DFT results

At the r2SCAN+rVV10, harmonic, at constant volume level, Cs2Na2BaSb2 (R-3m) (element: Ba) shows a lattice specific heat at 298 K in the harmonic approximation (r2SCAN) of 171.5 J/(mol K).
According to PBEsol, harmonic, at constant volume, CsBaAs (F-43m) has an isochoric heat capacity at T = 298 K from harmonic lattice dynamics (DFT-PBEsol) of 73.8 J/(mol K).
According to r2SCAN, quasi-harmonic to first order, at constant pressure, elpasolite K2LiAlF6 has a r2SCAN isobaric heat capacity at 300 K of 221 J/(mol K).
At the self-consistent phonons (a learned potential corrected by PBEsol, on DFT's structure as the potential relaxed it when warm) level, K2SrCu (P-3m1) (temperature: 300) shows a lattice vibrational contribution to the entropy at 300 K within SCPH on a PBEsol-corrected potential of 205.2 J/(mol K).
According to PET-OMAD-S (machine-learned potential), BaGe2 (P-3m1) has a S_298.15 of 123.96 J/(mol K).
At the PBEsol, harmonic, at constant volume level, Ho3ScAs4 (Pm-3m) (element: Sc) shows an isochoric heat capacity at T = 298 K from harmonic lattice dynamics (DFT-PBEsol) of 190.4 J/(mol K).
According to PBEsol, harmonic, at constant volume, ilmenite-type KSbO3 has an isochoric heat capacity at T = 298 K from harmonic lattice dynamics (DFT-PBEsol) of 97.5 J/(mol K).
At the DFT (PBEsol) level, AgInTe2 chalcopyrite shows a lowest ω_opt(Γ) (< 0 if imaginary) of 30.35 cm-1, an average linear thermal expansion coefficient at 300 K of 5.447 ×10⁻⁶ K⁻¹, a Gruneisen gamma at 300 K of 0.596, an isobaric heat capacity at 300 K of 97.56 J/(mol K) and a S_298.15 of 189.40 J/(mol K). In experiments on AgInTe2 (I-42d), the linear thermal expansion coefficient is 4.3 10⁻⁶/K (chalcopyrite, polycrystal).
According to a learned potential, harmonic, at constant volume, on a structure that the potential relaxed and DFT didn't, W3BTe3 (P6_3/m) (element: Te) has a harmonic phonon heat capacity at 298 K calculated with a machine-learned potential of 159.6 J/(mol K).
At the DFT (PBEsol) level, B1 PbSe shows an average linear thermal expansion coefficient at 300 K of 19.46 ×10⁻⁶ K⁻¹, a Gruneisen gamma at 300 K of 2.192, an isobaric heat capacity at 300 K of 51.02 J/(mol K) and a S_298.15 of 101.44 J/(mol K). In the lab, it shows a linear thermal expansion coefficient of 19.5 10⁻⁶/K (rock-salt, 300 K), a Grüneisen parameter of 1.65 (NaCl type), a heat capacity of 50.3 J/(mol K) (NaCl type, 300 K) and a standard entropy of 102.5 J/(mol K) (298.15 K, evaluated compilation).
At the DFT (PBEsol) level, orthorhombic PtSi (Pnma) shows an average linear thermal expansion coefficient at 300 K of 8.546 ×10⁻⁶ K⁻¹, a Gruneisen gamma at 300 K of 1.998, an isobaric heat capacity at 300 K of 46.10 J/(mol K) and a S_298.15 of 62.06 J/(mol K). Experiment gives it a linear thermal expansion coefficient of 14 10⁻⁶/K (298 K).
At the DFT (PBEsol) level, Hf4C3N (Pm-3m) shows an average linear thermal expansion coefficient at 300 K of 5.574 ×10⁻⁶ K⁻¹, a Gruneisen gamma at 300 K of 1.686, an isobaric heat capacity at 300 K of 153.68 J/(mol K) and a S_298.15 of 160.24 J/(mol K).
According to DFT (PBEsol), zinc blende CdSe (F-43m) has an average linear thermal expansion coefficient at 300 K of 3.649 ×10⁻⁶ K⁻¹, a Gruneisen gamma at 300 K of 0.406, an isobaric heat capacity at 300 K of 48.18 J/(mol K) and a S_298.15 of 86.26 J/(mol K). In experiments on CdSe (P63mc), the linear thermal expansion coefficient is 3.8 10⁻⁶/K (300 K) and the heat capacity is 49.4 J/(mol K) (298 K, experimental value quoted from handbooks). In experiments on CdSe (α, P63mc), the standard entropy is 84.5 J/(mol K) (single crystal, 298.15 K, vapour pressure).
At the a learned potential, harmonic, on a structure that the potential relaxed and DFT didn't level, Hf3Ni3Sb4 (I-43d) (element: Sb) shows an upper edge divided by lower edge of the lowest-frequency gap in the phonon spectrum computed with a machine-learning force field (1 without a gap) of 1.08, an E_ZP (ML potential) of 29.0 meV per atom, a vibrational entropy at 298 K by a learned potential of 352 J/(mol K), a MLIP-predicted mean antimony phonon frequency of 150 cm-1 and a 1D u_rms (Sb, 298 K, ML potential) of 0.066 Å.
At the a learned potential, harmonic, at constant volume, on a structure that the potential relaxed and DFT didn't level, CaAg2Ge2 (I4/mmm) (element: Ca) shows a harmonic phonon heat capacity at 298 K calculated with a machine-learned potential of 120.0 J/(mol K).
At the PET-OMAD-S (machine-learned potential) level, LuIn3 (Pm-3m) shows a lowest ω_opt(Γ) (< 0 if imaginary) of 83.06 cm-1, an average linear thermal expansion coefficient at 300 K of 15.55 ×10⁻⁶ K⁻¹, a Gruneisen gamma at 300 K of 1.669, an isobaric heat capacity at 300 K of 100.48 J/(mol K) and a S_298.15 of 194.20 J/(mol K).